Simulation summary

| formula | space group | system | expt. | method | remark | result |
|---|---|---|---|---|---|---|
| NbNOF₆ | R3 | - | - | r2SCAN+rVV10 | - | net magnetic moment μ 0.00 μ_B/atom |
| CuZn(110) on B-ended NbB2(0001) (aluminium diboride structure) | - | - | - | r2SCAN+rVV10 | - | interfacial work of separation 2.86 J/m^2; W_ad (capped at 2γ_metal) 2.86 J/m^2; equilibrium wetting angle θ_eq 40 deg; interfacial separation 1.91 Å |
| potassium cadmium antimonide (KCdSb) | P4/nmm | Hᵢ center, in the growth that favours it most | - | r2SCAN+rVV10 with HSE06 band edges | - | defect formation energy at mid-gap 1.59 eV |
| B35 CoSn | - | - | band gap 0 eV (metallic, no gap) | r2SCAN | - | calculated band gap 0.00 eV |
| Cu2InGaSe4 | I-42m | - | - | r2SCAN | - | mean phonon frequency ⟨ω⟩ for Cu atoms 117 cm-1; mean phonon frequency ⟨ω⟩ for In atoms 121 cm-1; mean phonon frequency ⟨ω⟩ for Ga atoms 170 cm-1; mean phonon frequency ⟨ω⟩ for Se atoms 159 cm-1 |
| sodium silver fluoride (Na₂AgF₆) | P2₁/c | - | - | r2SCAN | - | elastic tensor component C46 2.1 GPa |
| TiMnFe₄ intermetallic | P3m1 | - | - | r2SCAN | - | shear modulus of elasticity 51 GPa; Young's modulus 131 GPa |
| In₀.₁₈₇₅Ga₀.₈₁₂₅As₀.₀₆₂₅Sb₀.₉₃₇₅/AlGaSb (Al fraction 0.8125) heterojunction, (001) orientation, at the in-plane lattice constant of GaSb | - | - | - | HSE06 + SOC | - | CBM of Al₀.₈₁₂₅Ga₀.₁₈₇₅Sb relative to In₀.₁₈₇₅Ga₀.₈₁₂₅As₀.₀₆₂₅Sb₀.₉₃₇₅ 0.597 eV; VBM of In₀.₁₈₇₅Ga₀.₈₁₂₅As₀.₀₆₂₅Sb₀.₉₃₇₅ relative to Al₀.₈₁₂₅Ga₀.₁₈₇₅Sb 0.394 eV; calculated energy gap of In₀.₁₈₇₅Ga₀.₈₁₂₅As₀.₀₆₂₅Sb₀.₉₃₇₅ 0.380 eV; calculated energy gap of Al₀.₈₁₂₅Ga₀.₁₈₇₅Sb 1.37 eV |
| La2TiO5 | P21/c | (100) surface, slab: large | - | the study of adsorption in HSE06 (starting from r2SCAN's structures) | - | OH adsorption energy (HSE06) 1.65 eV |
| Cs3BiPu2Te6 | C2/m | - | - | r2SCAN+rVV10 | - | Pu 5f electron count per atom (filled states) 5.3; band center ε_5f − E_VBM of occupied Pu states -0.56 eV; Te 5s electron count per atom (filled states) 1.7; band center ε_5s − E_VBM of occupied Te states -10.17 eV; Te 5p electron count per atom (filled states) 4.7; band center ε_5p − E_VBM of occupied Te states -1.65 eV |
| CsTl5Bi2 | Immm | - | - | r2SCAN+rVV10 | - | mean interband ε″ (800–2500 nm) 25 |
| AuZn2 | I4/mmm | - | - | r2SCAN | - | bulk modulus K 112 GPa |
| Y₂CoRhAl₄ intermetallic | Amm2 | - | - | r2SCAN | - | mean atomic volume 18.3 Å³/atom |
| Ruddlesden-Popper Ba₄Zr₃S₁₀ | I4/mmm | electrons in the conduction band | - | r2SCAN + SOC | The undoped crystal's own electrons and holes change the coefficient by 10 μV/K or more up to 10¹⁸ per cm³ at 900 K, and the second set's often at heavier doping and lower temperature too. Those values hang on the gap, and on giving electrons and holes the same relaxation time. r2SCAN usually makes a gap too narrow. HSE06 gives these bands a gap of 1.18 eV | (PF/τ)_max (300 K) 6.4 ×10¹⁰ W/(m K² s); (PF/τ)_max (600 K) 13 ×10¹⁰ W/(m K² s); (PF/τ)_max (900 K) 21 ×10¹⁰ W/(m K² s) |
| MnSi(BO₃)₂ | R3̄ | - | - | r2SCAN+U | - | mean atomic volume 8.7 Å³/atom |
| barium magnesium fluoride (BaMg₂F₆) | P4/mmm | - | - | r2SCAN | - | dE_g/dP 66.5 meV/GPa; calculated change in band gap per unit volumetric strain -5.29 eV; calculated V(∂E_g^dir/∂V) -5.40 eV; K 79.6 GPa |